formula	space group	case	functional	result	measured
YSc$_2$InO (yttrium scandium indium oxide)	P4/mmm	(100) slab, terminated by YScO over ScIn and, on the other side, terminated by ScIn over YScO	DFT-r2SCAN	average surface energy 1.21 J/m²; average tensile surface stress (τ$_{11}$ + τ$_{22}$)/2 2.2 N/m	-
BeSiN$_2$	R32	-	DFT-HSE06	V/N 10.1 Å³ per atom	BeSiN2 (Pna21): volume 8.36 Å³/atom (diffraction)